{"compound": "hexagonal Ti-Ni-Al compound TiNiAl", "space_group": "P63/mmc", "system": "with the lattice vectors of TiPdAl", "method": "DFT (LDA)", "density of states N(E) averaged over approximately EF ± 0.2 eV [states/eV per atom]": 0.750, "maximum local spin moment [μB]": 0.000}
{"compound": "rhombohedral ordered K0.8Na0.2H", "space_group": "R-3m", "method": "DFT (r2SCAN)", "distance to the convex hull [meV/atom]": 22, "cohesive energy [eV per atom]": 1.88, "ρ [g/cm³]": 1.48}
{"compound": "orthorhombic ordered Ga0.8Al0.2P", "space_group": "Imm2", "system": "with the lattice vectors of Ga4AlAs5", "method": "r2SCAN0", "calculated smallest direct gap [eV]": 2.872}
{"compound": "monoclinic Mg-Pt-Sn compound Mg8Pt2Sn", "space_group": "C2/m", "method": "DFT (r2SCAN)", "CIELAB lightness": 86, "a* value": -1, "CIE b*": 2, "colour coordinate C* (CIELAB)": 3}
{"compound": "cubic Ti-Mo compound TiMo3", "space_group": "Fm-3m", "method": "PET-OMAD-S (machine-learned potential)", "remark": "without LO-TO splitting", "ω_max(Γ) [cm^-1]": 288}
{"compound": "rhombohedral Ti-W compound Ti2W5", "space_group": "R-3m", "method": "DFT-PBEsol", "volume per atom [Å³/atom]": 16}
{"compound": "monoclinic FO3SeY", "space_group": "P21/m", "system": "fluorine on the oxygen site, 2e Wyckoff site, (x, y, z) = (0.08, 0.25, 0.48)", "method": "r2SCAN with HSE06 band edges", "(+/0) thermodynamic transition level above the valence band edge [eV]": 2.24, "(+/0) thermodynamic transition level below the conduction band edge [eV]": 3.26, "(0/-) thermodynamic transition level above the valence band edge [eV]": 3.25, "(0/-) thermodynamic transition level below the conduction band edge [eV]": 2.25}
{"compound": "cubic Gd-Tl compound GdTl3", "space_group": "Pm-3m", "method": "DFT (r2SCAN)", "interband part of Im ε(ω) at a photon energy of 3 eV": 10, "interband part of Im ε(ω) at a photon energy of 5 eV": 5.6}
{"compound": "monoclinic calcium scandium molybdenum oxide (Ca2ScMoO6)", "space_group": "P21/c", "method": "r2SCAN+U", "elastic stiffness C46 [GPa]": -0.3}
{"compound": "monoclinic copper mercury plutonium oxide (CuHgPu2O8)", "space_group": "Pm", "method": "DFT (r2SCAN)", "distance to the convex hull [meV/atom]": 81, "cohesive energy [eV per atom]": 4.71, "ρ [g/cm³]": 9.04, "ΔEf with SOC [eV per atom]": -1.974}
{"compound": "monoclinic scandium indium aluminum arsenide (Sc2InAl3As6)", "space_group": "Pm", "method": "optB88-vdW", "density of states N(E) averaged over approximately EF ± 0.4 eV [states/eV per atom]": 0.317}
{"compound": "trigonal Ge3O11Pb5", "space_group": "P3", "method": "DFT (r2SCAN)", "ab-plane effective electron mass [m_e]": 4.5, "effective mass of electrons along the crystallographic c axis [m_e]": 15}
{"compound": "rhombohedral cadmium mercury zinc selenide (CdHg3Zn3Se7)", "space_group": "R3m", "method": "PET-MAD-S 1.6 (machine-learned potential)", "Voigt–Reuss–Hill shear modulus [GPa]": 18.47, "Hill Young's modulus EH [GPa]": 49.51, "elastic modulus C11 [GPa]": 77.42, "elastic modulus C12 [GPa]": 36.88, "elastic modulus C13 [GPa]": 35.28, "elastic modulus C33 [GPa]": 97.09}
{"compound": "trigonal NiO6SSr", "space_group": "P312", "method": "HLE16", "remark": "doubtful", "mean electronic dielectric constant ε∞": 6.546, "long-wavelength index of refraction (isotropic average)": 2.558}
{"compound": "monoclinic As2K3NdS8", "space_group": "C2/c", "method": "r2SCAN+rVV10", "3p orbital population per K atom (occupied states)": 6.0, "occupied K 3p band centre relative to the VBM [eV]": -12.82, "5d orbital population per Nd atom (occupied states)": 1.8, "4s orbital population per As atom (occupied states)": 1.4, "occupied As 4s band centre relative to the VBM [eV]": -12.85, "4p orbital population per As atom (occupied states)": 2.7}
{"compound": "rhombohedral calcium titanium arsenide (CaTiAs2)", "space_group": "R-3m", "method": "DFT (r2SCAN)", "CIELAB lightness": 65, "a* value": 3, "CIE b*": -7, "colour coordinate C* (CIELAB)": 8}
{"compound": "triclinic C30H18N6", "space_group": "P-1", "method": "r2SCAN+rVV10", "electron density-of-states effective mass [m_e]": 11, "CB effective density of states at 300 K [per cm³]": 9.5e+20, "splitting between the lowest and second-lowest conduction bands [eV]": 0.91, "effective mass of a hole (m*h) [m_e]": 6.7, "valence band DOS mass [m_e]": 6.2, "valence-band effective DOS at 300 K [per cm³]": 3.9e+20}
{"compound": "Sn3As4", "space_group": "P-43m", "system": "temperature: 300", "method": "r2SCAN+rVV10", "lattice thermal conductivity along [001] at 300 K obtained by solving the BTE with r2SCAN force constants [W/m·K]": 9.52, "gain in phonon thermal conductivity at 300 K on removing isotope scattering (r2SCAN with a dispersion correction) [%]": 3.9}
{"compound": "monoclinic sodium iron oxide (NaFeO3)", "space_group": "C2/m", "method": "hybrid DFT (HSE06)", "calculated smallest valence-to-conduction band separation at the same k-point [eV]": 2.76}
{"compound": "Os2Si3", "space_group": "Pbcn", "experiment": "volume 13.74 Å³/atom (diffraction)", "method": "DFT-PBEsol", "volume per atom [Å³/atom]": 14}
{"compound": "NaSrFe4As4", "space_group": "Cmmm", "method": "DFT (r2SCAN)", "E_f [eV per atom]": -0.5}
{"compound": "hexagonal samarium iridium boride (SmIr3B2)", "space_group": "P6/mmm", "method": "DFT (r2SCAN)", "CIELAB lightness": 79, "a* value": -1, "CIE b*": 8, "colour coordinate C* (CIELAB)": 8}
{"compound": "hexagonal Bi2O9Si3", "space_group": "P63/m", "method": "GW (G₀W₀@r2SCAN)", "calculated smallest valence-to-conduction band separation at the same k-point [eV]": 6.15, "Z_VBM": 0.79, "quasi-particle pole strength at the conduction band bottom": 0.84, "calculated Eg^SOC [eV]": 5.83, "calculated SOC-corrected minimum direct gap [eV]": 5.83}
{"compound": "monoclinic La-Y-Mg compound La3YMg", "space_group": "C2/m", "method": "DFT (r2SCAN)", "D(EF) [per eV per atom]": 0.86}
{"compound": "alpha-Ga4GeO8", "system": "gallium on the germanium site", "method": "hybrid DFT (HSE06)", "remark": "further charges may be stable", "zero-phonon transition energy for electron capture by the q = 0 defect [eV]": 3.41, "reorganisation energy λ for electron capture by a centre of charge 0 [eV]": 1.32, "⟨ħω⟩ (e⁻ capture, initial q = 0) [meV]": 55, "Huang–Rhys factor (lower bound) for electron capture in the 0 charge state": 24.2, "classical electron capture barrier ΔEb (initial charge 0) [eV]": 0.83, "vertical emission energy for radiative electron capture by the 0 state [eV]": 2.09}
{"compound": "monoclinic La-Pd-Au compound La5Pd2Au5", "space_group": "C2/m", "method": "DFT (r2SCAN)", "resistivity–mean free path product along the worst axis [×10⁻¹⁶ Ω m²]": 35.4}
{"compound": "tetragonal Ba-Cu-Zn compound Ba5CuZn4", "space_group": "P4/mmm", "method": "DFT-PBEsol", "elastic modulus C33 [GPa]": 39.59, "elastic modulus C44 [GPa]": 17.79, "Poisson's ratio (Voigt–Reuss–Hill average)": 0.257, "longitudinal wave velocity of the polycrystalline aggregate [km s⁻¹]": 2.868, "polycrystalline transverse sound velocity [km s⁻¹]": 1.641, "θD^el [K]": 172.8}
{"compound": "cubic Ti-Pt-Cu-In compound TiPtCuIn", "space_group": "F-43m", "method": "DFT (r2SCAN)", "interband part of Im ε(ω) at a photon energy of 0.5 eV": 0.17, "interband part of Im ε(ω) at a photon energy of 0.75 eV": 0.29, "interband part of Im ε(ω) at a photon energy of 1 eV": 29, "interband part of Im ε(ω) at a photon energy of 1.25 eV": 63, "interband part of Im ε(ω) at a photon energy of 1.5 eV": 25, "interband part of Im ε(ω) at a photon energy of 2 eV": 15}
{"compound": "cubic Ir-Cu-Al compound IrCuAl2", "space_group": "Fm-3m", "method": "DFT-PBEsol", "elastic modulus C44 [GPa]": 110.2, "direction-averaged Drude plasma frequency [eV]": 7.187, "directionally averaged resistivity–mean free path product [10⁻¹⁶ Ω m²]": 8.457, "Poisson's ratio (Voigt–Reuss–Hill average)": 0.374}
{"compound": "Ba2NbF8", "space_group": "Cm", "method": "DFT (r2SCAN)", "distance between the nearest niobium and fluorine atoms [Å]": 1.99, "distance between the nearest barium and fluorine atoms [Å]": 2.61}
{"compound": "monoclinic C4H5LiO2", "space_group": "C2/c", "method": "r2SCAN+rVV10", "mean Li Bader volume [Å^3]": 3.1, "mean H Bader volume [Å^3]": 6.7, "mean C Bader volume [Å^3]": 9.4, "mean O Bader volume [Å^3]": 16.2}
{"compound": "tetragonal lithium manganese titanium oxide (Li2MnTiO4)", "space_group": "I-4m2", "method": "r2SCAN+U", "E_f [eV per atom]": -2.6}